Computed values

We ran r²SCAN+rVV10, from the optical spectrum on Cu2Li5Ge2 [P-3m1, trigonal] and found that its free-carrier plasma frequency ω_p is 4.62 eV.
When NaZnSb [P4/nmm] is calculated with r²SCAN, the formation energy from the elements is -0.41 eV atom⁻¹.
We ran RPBE on WGe2 [I4/mmm] (compare: elements) and found that its RPBE equilibrium volume is 15.69 Å³/atom and its RPBE formation energy is 0.117 eV atom⁻¹.
When a free-standing 2D crystal of LaTe3 [Cmcm, orthorhombic] (1 layer) is calculated with vdW-DF-C09 (remark: doubtful), the cleavage energy E_cl is 0.57 J m⁻².
We ran GGA-PBE on GeS2 [Pm, monoclinic] and found that its volume is 26.6 Å³/atom. Experiment gives GeS2 (I-42d) a volume of 22.88 Å³/atom (diffraction).
We ran r²SCAN+rVV10 on TaScS4 [P2/m, monoclinic] and found that its ρ_calc is 4.63 g/cm³, its E_compound − E_competing phases is 18 meV/atom and its cohesive energy (E_coh) is 5.67 eV atom⁻¹.
When rock-salt BaO is calculated with the study of doping limits (r²SCAN, against HSE06's band edges), the p-type doping limit above the VBM is 0.26 eV and the n-type doping limit (E_CBM − E_F) is -0.85 eV.
When Li2NaH3 [Cmc21, orthorhombic] (carriers: holes) is calculated with PBEsol, with the gap widened to HSE06's, the high-frequency dielectric constant with the band gap corrected to the HSE06 value is 2.9 and the ε_static (E_g widened to the HSE06 value) is 6.2.
We ran r²SCAN+rVV10 on Bi5Mg7 [R-3m, rhombohedral] and found that its compression modulus is 41 GPa.
When PbSnTe2 [P4/mmm, tetragonal] is calculated with GGA-PBEsol, the ρ_calc is 7.520 g/cm³, the mean distance to the closest neighbouring atom is 3.176 angstrom, the average nearest-neighbor distance around Pb (CN = 6) is 3.177 angstrom and the average nearest-neighbor distance around Sn (CN = 6) is 3.177 angstrom.
We ran r²SCAN+rVV10 on defect chalcopyrite In2HgTe4 and found that its ρ_calc is 6.35 g/cm³, its E_compound − E_competing phases is -16 meV/atom and its cohesive energy (E_coh) is 2.67 eV atom⁻¹. Experiment gives In2HgTe4 (I-4) a density of 6.3 g/cm³ (defect chalcopyrite, structure assignment marked uncertain).
We ran GGA-PBE on TaRuCo2 [P4/mmm] and found that its volume is 13.0 Å³/atom.
We ran PET-OMAD-S (machine-learned potential) on Ti3LuN4 [Pm-3m, cubic] and found that its transverse elastic wave velocity in the polycrystal is 4.574 km/s and its θ_D from elastic constants is 696.6 K.
When double perovskite TaAlSr2O6 is calculated with GGA-PBE, the shear modulus is 106 GPa and the Young's modulus is 262 GPa.
We ran r²SCAN+U on perovskite PuCrO3 and found that its maximum local magnetic moment is 4.40 μB, its magnetisation μ_0M is 0.00 T and its energetic preference for ferromagnetism over the lowest-lying alternative ordering is -46 meV per magnetic atom.
We ran r²SCAN on SnPt2Lu2 [P42/mnm, tetragonal] (no spin) and found that its ρ_calc is 13.72 g/cm³, its cohesive energy (E_coh) is 5.85 eV atom⁻¹ and its density of states at the Fermi level is 0.42 per eV per atom.
We ran G₀W₀@r²SCAN on AlTlCs2H6 [Fm-3m, cubic] and found that its offset of the lowest direct bandgap above the fundamental bandgap in one-shot GW before excitonic corrections is 0.89 eV.
When NbTaN2Cl2 [Pmmn, orthorhombic] is calculated with r²SCAN+rVV10, the net magnetic moment μ is 0.00 μ_B/atom.
When InTeI [P63mc] is calculated with r²SCAN+rVV10, averaged at 300 K, the avg. m_h* is 1.67 mₑ.
We ran GGA-PBE on NaHF2 [I4/m, tetragonal] and found that its ρ_calc is 1.42 g/cm³, its E_compound − E_competing phases is 41 meV/atom and its cohesive energy (E_coh) is 3.63 eV atom⁻¹. Experimentally, NaHF2 (R-3m) has a density of 2.14 g/cm³.
We ran HSE on Na3P11 [Pbcn] and found that its computed E_gap is 2.65 eV.
We ran r²SCAN on hcp Cd [P63/mmc, hexagonal] (remark: doubtful: it relaxed to a cell whose proportions differ from the given one's by over 8%) and found that its volume is 21.9 Å³/atom. As measured, Cd (P63/mmc) has a volume of 21.59 Å³/atom (diffraction).
When Mg3Er2 [I4/mmm, tetragonal] (no spin) is calculated with GGA-PBE, the volume is 26.0 Å³/atom.
When RhLuF6 [R-3, rhombohedral] is calculated with r²SCAN, the high-frequency dielectric constant is 2.64, the wavenumber of the lowest optical phonon at the Γ point is 123 cm⁻¹ and the highest optical phonon frequency for q → 0 including the nonanalytic term is 626 cm⁻¹.
We ran r²SCAN on MgPd2In [Fm-3m] and found that its room-temperature resistivity is 6.2 micro-ohm cm.
When LaSr2N2 [R-3m, rhombohedral] is calculated with GGA-PBEsol, the formation energy from the elements is -0.92 eV atom⁻¹.
We ran GGA-PBEsol on Zn2CdSeTe2 [I-4m2, tetragonal] and found that its ρ_calc is 5.720 g/cm³, its mean distance to the closest neighbouring atom is 2.587 angstrom, its lattice constant a is 4.285 angstrom and its Cd-site bond length averaged over the 4 nearest neighbours is 2.776 angstrom.
When CaKP [P4/nmm, tetragonal] is calculated with an estimate of Eu²⁺'s light (r²SCAN+U ΔSCF and a learned potential's force constants, scaled to measurement), the estimated energy of the Eu(II) 5d → 4f emission transition is 1.57 eV.
When GaIn2N3 [Immm, orthorhombic] is calculated with r²SCAN, the lowest optical phonon frequency at Γ (imaginary shown as negative) is -144.3 cm⁻¹.
We ran RPBE on berlinite AlPO4 [P3221, trigonal] and found that its computed minimum direct band gap is 5.817 eV.
When Al2NP [R-3m, rhombohedral] is calculated with GGA-PBE, the density of electronic states g(E) within roughly 0.2 eV on either side of the Fermi level is 0.202 states/eV per atom, the Fermi velocity averaged over the Fermi surface is 8.250 10⁵ m/s, the Voigt–Reuss–Hill shear modulus is 44.36 GPa, the VRH-averaged elastic modulus E is 120.4 GPa, the C11 is 185.4 GPa and the C12 is 120.8 GPa.
When MoSiC2 [P-4m2, tetragonal] is calculated with PET-OMAD-S (machine-learned potential), the lowest optical phonon frequency at Γ (imaginary shown as negative) is 79.59 cm⁻¹.